Calculated properties

formula, space group, case, measured, method, remark, result
Ta2NbAsP2, Amm2, "(010) facet, t_film = 10.0 Å", -, PBEsol+DMFT, -, electronic heat capacity coefficient γ 2.274 mJ/(mol K²)
Ta2Ti2GeSi, P4mm, -, -, PBEsol+DMFT, -, electronic heat capacity coefficient γ 9.126 mJ/(mol K²)
LaMo2Si2C, P4/mmm, +1.6% uniaxial strain along [110], -, PBEsol+DMFT, -, electronic heat capacity coefficient γ 7.716 mJ/(mol K²)
C5A3 (Ca5Al6O14), -, -, -, "r2SCAN, harmonic, at constant volume", -, harmonic heat capacity at 298 K by r2SCAN 440 J/(mol K)
PdSn3 crystal, -, -, -, DFT (r2SCAN), -, volume change on forming from the elements -5.93 %; heat of formation -116.0 kJ/mol; energy above competing phases 5.6 kJ/mol; Young's modulus 82.8 GPa; bulk modulus 73 GPa; shear modulus 32 GPa
CaCuFeP2, I-4m2, -, -, PBEsol+DMFT, not the ground state, electronic heat capacity coefficient γ 35.885 mJ/(mol K²)
LaVO4, P2_1/c, -, "volume 13.91 Å³/atom (diffraction), bulk modulus 106 GPa (equation of state)", DFT (r2SCAN), -, volume at 300 K 14.07 Å³/atom; density at 300 K 4.99 g/cm³; static bulk modulus 105 GPa; bulk modulus at 0 K 102 GPa; bulk modulus at 300 K 100 GPa; heat capacity at constant pressure at 300 K 114.0 J/(mol K)
Sr3LaSi8, P-4m2, -, -, DFT (r2SCAN), -, energy above hull 3 meV/atom; cohesive energy 4.38 eV/atom; states at Fermi level 0.26 per eV per atom; unenhanced Sommerfeld coefficient 7.4 mJ/(mol K²); density 3.84 g/cm³
ZrVAl, Amm2, -, -, DFT (r2SCAN), -, energy above hull 61 meV/atom; cohesive energy 4.98 eV/atom; states at Fermi level 0.73 per eV per atom; unenhanced Sommerfeld coefficient 5.16 mJ/(mol K²); density 5.31 g/cm³
Cu2ZnGeTe2S2, C2, -, -, DFT (r2SCAN), -, isochoric heat capacity (50 K) 67.2 J/(mol K); isochoric heat capacity (100 K) 128.0 J/(mol K); isochoric heat capacity (200 K) 173.6 J/(mol K); isochoric heat capacity (298 K) 187.2 J/(mol K); isochoric heat capacity (600 K) 196.0 J/(mol K); isochoric heat capacity (1000 K) 198.4 J/(mol K)
CaAg2ZnGa, Imm2, -, -, DFT (r2SCAN), -, energy above hull 97 meV/atom; cohesive energy 2.65 eV/atom; states at Fermi level 0.38 per eV per atom; unenhanced Sommerfeld coefficient 4.50 mJ/(mol K²); density 6.37 g/cm³
IrPTe, P2_1/c, -, -, DFT (r2SCAN), -, isochoric heat capacity (50 K) 14.7 J/(mol K); isochoric heat capacity (100 K) 37.8 J/(mol K); isochoric heat capacity (200 K) 59.4 J/(mol K); isochoric heat capacity (298 K) 66.9 J/(mol K); isochoric heat capacity (600 K) 72.6 J/(mol K); isochoric heat capacity (1000 K) 74.1 J/(mol K)
Ba2Am(BO3)2, C2/m, -, -, DFT (r2SCAN), -, energy above hull 22 meV/atom; cohesive energy 6.21 eV/atom; states at Fermi level 0.08 per eV per atom; unenhanced Sommerfeld coefficient 2.1 mJ/(mol K²); density 6.49 g/cm³; formation energy with spin-orbit coupling -2.941 eV/atom
Al2AsSb, R3m, -, -, PET-OMAD-S (machine-learned potential), -, entropy at 298.15 K 121.92 J/(mol K)
HfV2C, I4/mmm, "double counting: fixed, bands: pbesol, kelvin: 600", -, PBEsol+DMFT at 600 K with a fixed double counting, -, "magnetic ions' share of the states at the poorer edge of the gap by DMFT, taken as 0 if there is no gap or a wide band sets it 0.00 %; electronic heat capacity coefficient by DMFT 12.8 mJ/(mol K²)"
CaGaSb2, Pmc2_1, -, -, "PET-MAD, harmonic, at constant volume, on a structure that the potential relaxed and DFT didn't", -, harmonic heat capacity at 298 K by a learned potential 96.0 J/(mol K)
La2UPuN4, P2/m, -, -, DFT (r2SCAN), -, energy above hull 0.0 meV/atom; cohesive energy 6.07 eV/atom; states at Fermi level 0.45 per eV per atom; unenhanced Sommerfeld coefficient 8.56 mJ/(mol K²); density 10.33 g/cm³; formation energy with spin-orbit coupling -1.629 eV/atom
TiMnAs, Pnma, -, -, DFT (r2SCAN), -, energy above hull 0.0 meV/atom; cohesive energy 4.35 eV/atom; states at Fermi level 0.26 per eV per atom; unenhanced Sommerfeld coefficient 1.83 mJ/(mol K²); density 6.74 g/cm³
ScRh4Ge6, I-42m, -, -, DFT (r2SCAN), -, energy above hull 65 meV/atom; cohesive energy 5.00 eV/atom; states at Fermi level 0.41 per eV per atom; unenhanced Sommerfeld coefficient 10.6 mJ/(mol K²); density 7.88 g/cm³
Pt5Ag2Zn, I4/mmm, -, -, DFT (r2SCAN), -, energy above hull 42 meV/atom; cohesive energy 4.63 eV/atom; states at Fermi level 0.80 per eV per atom; unenhanced Sommerfeld coefficient 15.12 mJ/(mol K²); density 16.86 g/cm³; formation energy with spin-orbit coupling -0.161 eV/atom
amorphous Co68Nb18Sc14, -, -, -, DFT (r2SCAN), a learned potential made the glass, vibrational entropy at 300 K 3.84 k_B per atom; zero-point energy 33.3 meV/atom
Pd5Pt6Al, Cmmm, -, -, DFT (r2SCAN), -, energy above hull 8 meV/atom; cohesive energy 5.11 eV/atom; states at Fermi level 1.21 per eV per atom; unenhanced Sommerfeld coefficient 34.2 mJ/(mol K²); density 16.04 g/cm³; formation energy with spin-orbit coupling -0.258 eV/atom
Zr4SnGe, P4/mcc, -, -, DFT (r2SCAN), -, energy above hull 56 meV/atom; cohesive energy 5.63 eV/atom; states at Fermi level 0.48 per eV per atom; unenhanced Sommerfeld coefficient 6.72 mJ/(mol K²); density 7.17 g/cm³; formation energy with spin-orbit coupling -0.646 eV/atom
Co2NiCu3Sn2, Pm, under uniaxial strain of +1% in the [001] direction, -, PBEsol+DMFT, -, electronic heat capacity coefficient γ 29.840 mJ/(mol K²)